First-principles data

Task: estimate the r2SCAN meta-GGA result for Sr4NiZn3 (Pm).
Answer: modulus of elasticity in shear 12 GPa and modulus of elasticity 31 GPa

Task: estimate the r2SCAN meta-GGA result for Sr2NiIn2Sn4 (I4/mmm).
Answer: modulus of elasticity in shear 15.8 GPa, modulus of elasticity 43.1 GPa, Poisson's ratio (μ) 0.36, crystal density 6.63 g/cm^3, bulk modulus of elasticity 51.5 GPa and universal elastic anisotropy (AU) 0.43

Task: estimate the r2SCAN meta-GGA result for Ca2Cu(AsO4)2·2H2O (P21/c).
Answer: modulus of elasticity in shear 39.6 GPa, modulus of elasticity 101 GPa, Poisson's ratio (μ) 0.28, crystal density 3.74 g/cm^3, bulk modulus of elasticity 73.7 GPa and universal elastic anisotropy (AU) 0.26

Q: What does r2SCAN meta-GGA give for LaTa2Ru3 (P4/mmm)?
A: The modulus of elasticity in shear is 74.9 GPa, the modulus of elasticity is 196 GPa, the Poisson's ratio (μ) is 0.31, the crystal density is 12.4 g/cm^3, the bulk modulus of elasticity is 174 GPa and the universal elastic anisotropy (AU) is 0.89.

Task: estimate the r2SCAN+rVV10 result for Y6Sb3As2Se (C2/m).
Answer: modulus of elasticity in shear 49.0 GPa, modulus of elasticity 121 GPa, Poisson's ratio (μ) 0.23, crystal density 5.82 g/cm^3, bulk modulus of elasticity 74.4 GPa and universal elastic anisotropy (AU) 0.76

Q: What does r2SCAN+rVV10 give for Ba4BiS2 (Cmcm)?
A: The modulus of elasticity in shear is 17.2 GPa, the modulus of elasticity is 43.8 GPa, the Poisson's ratio (μ) is 0.28, the crystal density is 5.02 g/cm^3, the bulk modulus of elasticity is 32.4 GPa and the universal elastic anisotropy (AU) is 0.65.

Experiment gives Sr2SnO4 (I4/mmm) a bulk modulus of 122 GPa (powder, synchrotron XRD in a diamond anvil cell).
Task: estimate the r2SCAN meta-GGA result for Sr2SnO4 (Pbam).
Answer: modulus of elasticity in shear 57.4 GPa, modulus of elasticity 148 GPa, Poisson's ratio (μ) 0.29, crystal density 5.73 g/cm^3, bulk modulus of elasticity 116 GPa and universal elastic anisotropy (AU) 0.33

Q: What does r2SCAN meta-GGA give for Li3Mn3Sn2 (Cmmm)?
A: The modulus of elasticity in shear is 30 GPa and the modulus of elasticity is 75 GPa.

Task: estimate the r2SCAN meta-GGA result for Sr5Zn2Bi (I4/mcm).
Answer: modulus of elasticity in shear 8.2 GPa, modulus of elasticity 22.2 GPa, Poisson's ratio (μ) 0.35, crystal density 4.45 g/cm^3, bulk modulus of elasticity 24.7 GPa and universal elastic anisotropy (AU) 19

Task: estimate the r2SCAN meta-GGA result for BaLaCuTiO6 (Pmma).
Answer: modulus of elasticity in shear 109 GPa, modulus of elasticity 272 GPa, Poisson's ratio (μ) 0.25, crystal density 6.65 g/cm^3, bulk modulus of elasticity 183 GPa and universal elastic anisotropy (AU) 0.01

In the lab, MnS (P63mc) shows a density of 3.248 g/cm³ (wurtzite). In the lab, MnS (alabandite, Fm-3m) shows a bulk modulus of 81 GPa (XRD under pressure).
Q: What does r2SCAN meta-GGA give for gamma-MnS?
A: The modulus of elasticity in shear is 17.6 GPa, the modulus of elasticity is 48.1 GPa, the Poisson's ratio (μ) is 0.37, the crystal density is 3.38 g/cm^3, the bulk modulus of elasticity is 59.8 GPa and the universal elastic anisotropy (AU) is 0.14.

Q: What does r2SCAN meta-GGA give for Sc4PdZnAl2 (R-3m)?
A: The modulus of elasticity in shear is 42.8 GPa, the modulus of elasticity is 111 GPa, the Poisson's ratio (μ) is 0.29, the crystal density is 4.45 g/cm^3, the bulk modulus of elasticity is 88.7 GPa and the universal elastic anisotropy (AU) is 2.3.

Task: estimate the r2SCAN meta-GGA result for Co2Al3 (I4/mmm).
Answer: modulus of elasticity in shear 101 GPa and modulus of elasticity 251 GPa

Q: What does r2SCAN meta-GGA give for Cr3Fe3SiAs2 (P-62m)?
A: The modulus of elasticity in shear is 70.5 GPa, the modulus of elasticity is 177 GPa, the Poisson's ratio (μ) is 0.26, the crystal density is 6.99 g/cm^3, the bulk modulus of elasticity is 118 GPa and the universal elastic anisotropy (AU) is 0.47.

Q: What does GGA-PBEsol give for Cr5Sn (P-3m1)?
A: The modulus of elasticity in shear is 95 GPa and the modulus of elasticity is 243 GPa.

Q: What does r2SCAN meta-GGA give for MnTiVS4 (Cm)?
A: The modulus of elasticity in shear is 44.9 GPa, the modulus of elasticity is 112 GPa, the Poisson's ratio (μ) is 0.25, the crystal density is 3.79 g/cm^3, the bulk modulus of elasticity is 73.3 GPa and the universal elastic anisotropy (AU) is 0.12.

Task: estimate the r2SCAN+rVV10 result for IO2F (P212121).
Answer: modulus of elasticity in shear 21.8 GPa, modulus of elasticity 52.0 GPa, Poisson's ratio (μ) 0.20, crystal density 5.21 g/cm^3, bulk modulus of elasticity 27.6 GPa and universal elastic anisotropy (AU) 0.80

In the lab, SnS (Pnma) shows a shear modulus of 14.5 GPa (ultrasonic pulse echo) and a Young's modulus of 39.6 GPa (ultrasonic pulse echo).
Task: estimate the r2SCAN meta-GGA result for NaCl-type SnS.
Answer: modulus of elasticity in shear 33.4 GPa and modulus of elasticity 84 GPa

Task: estimate the r2SCAN meta-GGA result for Sc3TeSe3 (I4132).
Answer: modulus of elasticity in shear 35 GPa and modulus of elasticity 88 GPa

Task: estimate the r2SCAN+U result for CaBiMn2O6 (Pmn21).
Answer: modulus of elasticity in shear 64.2 GPa, modulus of elasticity 172 GPa, Poisson's ratio (μ) 0.34, crystal density 6.76 g/cm^3 and bulk modulus of elasticity 174 GPa

Task: estimate the r2SCAN+U result for BiMg2CrO6 (Cmcm).
Answer: modulus of elasticity in shear 34.6 GPa, modulus of elasticity 91.6 GPa, Poisson's ratio (μ) 0.32, crystal density 5.10 g/cm^3, bulk modulus of elasticity 83.9 GPa and universal elastic anisotropy (AU) 1.8

Task: estimate the r2SCAN meta-GGA result for Li2CuCoO4 (Imma).
Answer: modulus of elasticity in shear 92 GPa and modulus of elasticity 229 GPa

Task: estimate the r2SCAN meta-GGA result for Ta2CN (P4/mmm).
Answer: modulus of elasticity in shear 189 GPa and modulus of elasticity 481 GPa

Task: estimate the r2SCAN meta-GGA result for La2Rh3IrGa4 (P-4m2).
Answer: modulus of elasticity in shear 36.2 GPa, modulus of elasticity 99.3 GPa, Poisson's ratio (μ) 0.37, crystal density 9.32 g/cm^3, bulk modulus of elasticity 129 GPa and universal elastic anisotropy (AU) 0.06